1. LaCo2As2 (space group I4/mmm, #139): PBEsol+DMFT γ 48.915 mJ/(mol K²)
2. Tb3Co4Ge13 (space group Pm-3n, #223): DFT-r2SCAN distance to the convex hull 73 meV atom⁻¹, DOS at the Fermi level 0.29 per eV per atom, unrenormalized Sommerfeld coefficient γ_0 13.6 mJ/(mol K²), calculated density 8.27 g/cm^3
3. D022 NbAl3 (space group I4/mmm), -1% biaxial strain in the (110) plane: PBEsol+DMFT γ 1.600 mJ/(mol K²)
4. RuPt2 (space group I4/mmm, #139): DFT-r2SCAN distance to the convex hull 28 meV atom⁻¹, cohesive energy 5.88 eV atom⁻¹, DOS at the Fermi level 1.24 per eV per atom, unrenormalized Sommerfeld coefficient γ_0 8.79 mJ/(mol K²), calculated density 18.5 g/cm^3, formation energy with SOC 0.002 eV atom⁻¹
5. CaMgCdSb2 (space group Cm, #8): DFT-PBEsol α_V/3 (300 K) 14.34 ppm/°C, average Grüneisen parameter at room temperature 1.313, isobaric heat capacity at room temperature 122.05 J/(mol K), entropy at 298.15 K 203.30 J/(mol K)
6. ZrIrB4 (space group Pbam, #55): DFT-r2SCAN distance to the convex hull 68 meV atom⁻¹, cohesive energy 6.82 eV atom⁻¹, DOS at the Fermi level 0.32 per eV per atom, unrenormalized Sommerfeld coefficient γ_0 4.50 mJ/(mol K²), calculated density 9.34 g/cm^3, formation energy with SOC -0.549 eV atom⁻¹
7. Ta2Mo(100) (space group C2/m, #12), slab thickness = 4.0 Å: PBEsol+DMFT γ 11.289 mJ/(mol K²)
8. VMoP2 (space group Imm2, #44): PBEsol+DMFT γ 5.952 mJ/(mol K²)
9. BaPdSbO6(11-20) (space group P312, #149), slab thickness = 7.9 Å: PBEsol+DMFT γ 20.133 mJ/(mol K²)
10. Sr (space group R-3m, #166): DFT-r2SCAN distance to the convex hull 0.0 meV atom⁻¹, cohesive energy 1.82 eV atom⁻¹, DOS at the Fermi level 0.99 per eV per atom, unrenormalized Sommerfeld coefficient γ_0 2.34 mJ/(mol K²), calculated density 2.57 g/cm^3 [lab value: Sr (Fm-3m): cohesive energy = 39.1 kcal/mol (298 K), Sommerfeld coefficient = 3.6 mJ/(mol K²) (from the heat capacity), density = 2.582 g/cm³ (293 K)]
11. La2O3-doped HfO2 glass (22.7 mol% La2O3): r²SCAN+rVV10 (remark: a learned potential made the glass) S_vib at room temperature 2.73 k_B per atom, zero-point vibrational energy (ZPVE) 60.7 meV atom⁻¹
12. Ca2Au3Ga6 (space group P-62m, #189): DFT-r2SCAN distance to the convex hull 9 meV atom⁻¹, cohesive energy 3.40 eV atom⁻¹, DOS at the Fermi level 0.32 per eV per atom, unrenormalized Sommerfeld coefficient γ_0 8.4 mJ/(mol K²), calculated density 8.17 g/cm^3, formation energy with SOC -0.552 eV atom⁻¹
13. In2O3-Al2O3-ZnO-SnO2 glass (25.4 mol% ZnO, 16.7 mol% Al2O3 and 15.9 mol% SnO2, balance In2O3): r²SCAN+rVV10 (remark: a learned potential made the glass) S_vib at room temperature 2.45 k_B per atom, zero-point vibrational energy (ZPVE) 66.9 meV atom⁻¹
14. SrCoAl6 (space group P4/mmm, #123): PBEsol+DMFT γ 9.320 mJ/(mol K²)
15. L10 FeAu: DFT-r2SCAN vibrational entropy S_vib at T = 50 K 11.0 J/(mol K), vibrational entropy S_vib at T = 100 K 31.0 J/(mol K), vibrational entropy S_vib at T = 200 K 60.2 J/(mol K), vibrational entropy S_vib at T = 298 K 79.0 J/(mol K), vibrational entropy S_vib at T = 600 K 113.2 J/(mol K), vibrational entropy S_vib at T = 1000 K 138.6 J/(mol K)
16. Hf2CuIn (space group P4/mmm, #123): DFT-r2SCAN distance to the convex hull 101 meV atom⁻¹, cohesive energy 4.91 eV atom⁻¹, DOS at the Fermi level 0.61 per eV per atom, unrenormalized Sommerfeld coefficient γ_0 5.72 mJ/(mol K²), calculated density 11.75 g/cm^3, formation energy with SOC -0.161 eV atom⁻¹
17. La2IrSn4 (space group Amm2, #38): DFT-r2SCAN distance to the convex hull 50 meV atom⁻¹, cohesive energy 4.74 eV atom⁻¹, DOS at the Fermi level 0.50 per eV per atom, unrenormalized Sommerfeld coefficient γ_0 8.33 mJ/(mol K²), calculated density 8.25 g/cm^3, formation energy with SOC -0.731 eV atom⁻¹
18. LaAg4ZnAl2 (space group R-3m, #166): DFT-r2SCAN distance to the convex hull 113 meV atom⁻¹, cohesive energy 3.19 eV atom⁻¹, DOS at the Fermi level 0.42 per eV per atom, unrenormalized Sommerfeld coefficient γ_0 8.00 mJ/(mol K²), calculated density 7.31 g/cm^3
19. Fe3Al2Si4 (space group Cmcm, #63): DFT-r2SCAN distance to the convex hull 26 meV atom⁻¹, cohesive energy 4.68 eV atom⁻¹, DOS at the Fermi level 0.17 per eV per atom, unrenormalized Sommerfeld coefficient γ_0 3.51 mJ/(mol K²), calculated density 5.06 g/cm^3
20. Co3Al4 (space group I4/mmm, #139), (001) in-plane biaxial strain of -0.75%: PBEsol+DMFT γ 42.749 mJ/(mol K²)
21. VRu2B (space group Cmce, #64): PET-OMat, harmonic, at constant volume, on a structure that the potential relaxed and DFT didn't harmonic heat capacity at 298 K by a learned potential 84.4 J/(mol K)
22. CoRuP2 (space group P21/m), -0.5% uniaxial strain along [010]: PBEsol+DMFT γ 2.900 mJ/(mol K²)
23. Ti2FeIr2PdAl2 (space group P-4m2, #115), (001) in-plane biaxial strain of -2%: PBEsol+DMFT γ 13.568 mJ/(mol K²)
24. Sr4Ca3Sn3N2 (space group Cmmm, #65): DFT-r2SCAN distance to the convex hull 22 meV atom⁻¹, cohesive energy 3.58 eV atom⁻¹, DOS at the Fermi level 0.11 per eV per atom, unrenormalized Sommerfeld coefficient γ_0 3.0 mJ/(mol K²), calculated density 4.36 g/cm^3, formation energy with SOC -0.851 eV atom⁻¹
25. Cs2SiF6 (space group Fm-3m, #225): DFT-r2SCAN vibrational entropy S_vib at T = 50 K 49.5 J/(mol K), vibrational entropy S_vib at T = 100 K 108.9 J/(mol K), vibrational entropy S_vib at T = 200 K 197.1 J/(mol K), vibrational entropy S_vib at T = 298 K 262.8 J/(mol K), vibrational entropy S_vib at T = 600 K 401.4 J/(mol K), vibrational entropy S_vib at T = 1000 K 511.2 J/(mol K)
26. Sr3Rh7Si2 (space group R-3m): DFT-r2SCAN distance to the convex hull 0.0 meV atom⁻¹, cohesive energy 5.03 eV atom⁻¹, DOS at the Fermi level 0.61 per eV per atom, unrenormalized Sommerfeld coefficient γ_0 17.3 mJ/(mol K²), calculated density 7.99 g/cm^3
27. Mn2Ge (space group P63/mmc): DFT-r2SCAN 300 K volume 14.68 A^3/atom, density at room temperature 6.88 g/cm^3, B_static 84 GPa, K(T = 0 K) 82 GPa, K(T = 300 K) 78 GPa, isobaric heat capacity at room temperature 73.5 J/(mol K)
28. NiTi6N4 (space group Cmcm): DFT-r2SCAN distance to the convex hull 2 meV atom⁻¹, cohesive energy 6.29 eV atom⁻¹, DOS at the Fermi level 0.47 per eV per atom, unrenormalized Sommerfeld coefficient γ_0 12.2 mJ/(mol K²), calculated density 5.55 g/cm^3
29. Mg2Au2Zn (space group P4/mbm, #127): DFT-r2SCAN distance to the convex hull 63 meV atom⁻¹, cohesive energy 2.78 eV atom⁻¹, DOS at the Fermi level 0.30 per eV per atom, unrenormalized Sommerfeld coefficient γ_0 3.60 mJ/(mol K²), calculated density 9.21 g/cm^3, formation energy with SOC -0.446 eV atom⁻¹
30. TiGe (space group Cmcm, #63): PBEsol+DMFT γ 2.594 mJ/(mol K²)
31. Ca2MnNi3As4 (space group P-4m2, #115): DFT-r2SCAN distance to the convex hull 34 meV atom⁻¹, cohesive energy 4.02 eV atom⁻¹, DOS at the Fermi level 0.33 per eV per atom, unrenormalized Sommerfeld coefficient γ_0 7.7 mJ/(mol K²), calculated density 6.02 g/cm^3
32. Zr4In2CN (space group P-3m1, #164): DFT-r2SCAN distance to the convex hull 0.0 meV atom⁻¹, cohesive energy 6.02 eV atom⁻¹, DOS at the Fermi level 0.34 per eV per atom, unrenormalized Sommerfeld coefficient γ_0 6.48 mJ/(mol K²), calculated density 7.17 g/cm^3